DFT results

titanium selenide (Ti2Se) in #194 by LAK => volume 18.1 Å³ per atom [lab value: Ti2Se (Pnnm): volume 16.46 Å³/atom (diffraction)]
potassium indium bromide (KInBr3) in #146 by HISS+SOC => volume 36.9 Å³ per atom
intermetallic CaPdSn2 in #11 by DFT-r2SCAN => volume 24.7 Å³ per atom
HfNiP in P-6m2, -2.4% biaxial strain in the (0001) plane by DFT-PBEsol => volume 13.8 Å³ per atom
Ag1 Be1 Cu1 S4 Si1 in #82 by r2SCAN+D3(BJ) => volume 17.6 Å³ per atom
Ga2 Ge2 Se1 Te1 in #160 by r2SCAN+D4 => volume 26.0 Å³ per atom
Hf1 S1 Se7 Sn3 in #8, +0.5% strain applied along the [010] axis by rVV10 => volume 26.6 Å³ per atom
intermetallic NbVPd in #2 by DFT-r2SCAN => volume 15.3 Å³ per atom
Bi1 Co2 In2 Ni2 Sb1 in #6 by DFT-r2SCAN => volume 17.4 Å³ per atom
lanthanum molybdenum oxide (La6MoO12) in #148 by DFT-r2SCAN => volume 16.0 Å³ per atom
B3 In1 Sb4 in #160, pressurized to 10 GPa by DFT (LDA) => volume 18.6 Å³ per atom
intermetallic Nb6WZn in #139 by HSEsol => volume 16.8 Å³ per atom